Calculations on AgPu(PO4)2 (P-1) with r2SCAN shifted to the HSE06 gap yield a 589 nm refractive index along an indicatrix axis inclined at 58° to a of 1.84, a 589 nm refractive index along an indicatrix axis inclined at 41° to a of 2.03 and a refractive index n at 47° from [010] (λ = 589 nm) of 2.20.
With PBEsol, we obtain for tetragonal RuNiIr (I4mm) (fixed RuNiCu cell) a resistivity–mean free path product in the basal plane of 3.936 10⁻¹⁶ Ω m² and an out-of-plane (c-axis) ρλ product of 5.419 10⁻¹⁶ Ω m².
With HSE03, we obtain for LuKF4 (P4/mmm, tetragonal) a strong-absorption onset (α = 10 μm⁻¹) of 9.917 eV, an optical reflectance for 589 nm light of 4.002 %, a 589 nm refractive index of 1.500, an extinction coefficient k at 589 nm of 0.000, a 193 nm refractive index of 1.586 and an extinction coefficient k at 193 nm of 0.000.
With r2SCAN+rVV10, we obtain for orthorhombic CsYZnTe$_3$ (Cmcm) (T = 300 K) a frequency ω at which the normalized cumulative κ$_L$ of 100 nm grains reaches 50% of 43 cm⁻¹ and a frequency ω at which the normalized cumulative κ$_L$ of 100 nm grains reaches 90% of 135 cm⁻¹.
With r2SCAN, we obtain for orthorhombic Y$_3$SeS$_2$ (Immm) (remark: metallic, and in good metals electrons carry most of the heat) a Pugh's ratio B/G of 2.09, a longitudinal speed of sound of 5.46 km/s, a transverse sound velocity of 2.95 km/s, a mean acoustic wave velocity of 3.30 km/s, a characteristic Debye temperature Θ of 350 K and a κ$_{min}$ of 0.81 W/m·K.
Calculations on SrMg(SO4)2 (R-3) with r2SCAN yield an rms displacement of O along c at 298 K of 0.106 angstrom and an rms displacement of O perpendicular to c at 298 K of 0.096 angstrom.
With r2SCAN+SOC, we obtain for monoclinic AgAlP$_2$Se$_6$ (C2) an undoped Seebeck coefficient α at 900 K (scattering rate ∝ DOS) of -752 μV/K.
With PBEsol, we obtain for rhombohedral Li$_2$NaInCl$_6$ (R3) (biaxial ε$_∥$ = -2.4%, (10$\bar{1}$0) plane) a calculated smallest valence-to-conduction band gap at the same k-point of 3.651 eV.
Calculations on Y4CO3 (P2/c) with r2SCAN yield an imaginary part of the interband dielectric function at 0.5 eV of 29, an imaginary part of the interband dielectric function at 0.75 eV of 11, an imaginary part of the interband dielectric function at 1 eV of 6.1, an imaginary part of the interband dielectric function at 1.25 eV of 3.3, an imaginary part of the interband dielectric function at 1.5 eV of 2.0 and an imaginary part of the interband dielectric function at 2 eV of 0.76.
Calculations on V2Co3Ga2 (R-3m) with r2SCAN yield a plasma energy ħω_p of 3.07 eV, a root mean square (RMS) electron velocity on the Fermi surface of 3.51 ×10⁵ m/s, a bulk resistivity × electron mean free path of 20.2 ×10⁻¹⁶ Ω m², a smallest principal plasma frequency of 2.83 eV, a Drude plasma energy (maximum over directions) of 3.50 eV and a ρ × λ (best axis) of 16.7 ×10⁻¹⁶ Ω m².
With HSE06+SOC, we obtain for electron carriers in monoclinic C$_6$H$_4$Cu$_2$N$_4$S$_2$ (P2$_1$/c) a thermopower at 600 K for a doping level of 1e+18 cm⁻³ of -757 μV/K, a thermopower at 600 K for a doping level of 1e+19 cm⁻³ of -558 μV/K, a thermopower at 600 K for a doping level of 1e+20 cm⁻³ of -359 μV/K and a thermopower at 600 K for a doping level of 1e+21 cm⁻³ of -154 μV/K.
With r2SCAN+rVV10, we obtain for monoclinic C$_{18}$H$_{13}$Br$_2$Cl (C2) a cell volume per atom of 12 Å3/atom.
With r2SCAN, we obtain for tetragonal Ca$_2$Pd$_3$CuAl$_4$ (P$\bar{4}$m2) a spectral width of the hyperbolic regime of 0.00 eV and an average imaginary part of the interband relative permittivity (800–2500 nm) of 47.
With r2SCAN, we obtain for tetragonal La$_5$Ni$_2$As (P4/mmm) a volumetric mass density of 6.28 g cm⁻³, a signed distance to the hull of all other phases (positive above) of 149 meV atom⁻¹, an energy of cohesion of 4.45 eV atom⁻¹ and a total DOS at the Fermi energy of 1.02 per eV per atom.
Calculations on cubic BTO (Pm$\bar{3}$m) with r2SCAN yield a cell volume per atom of 13 Å3/atom. Experimentally, it has a volume of 12.86 Å³/atom (diffraction).
Calculations on tetragonal TiCo$_2$Al$_2$ (I4/mmm) (external pressure of 6 GPa) with PBEsol yield a lowest Γ-point phonon frequency excluding acoustic modes (imaginary reported as negative) of 172.2 cm⁻¹.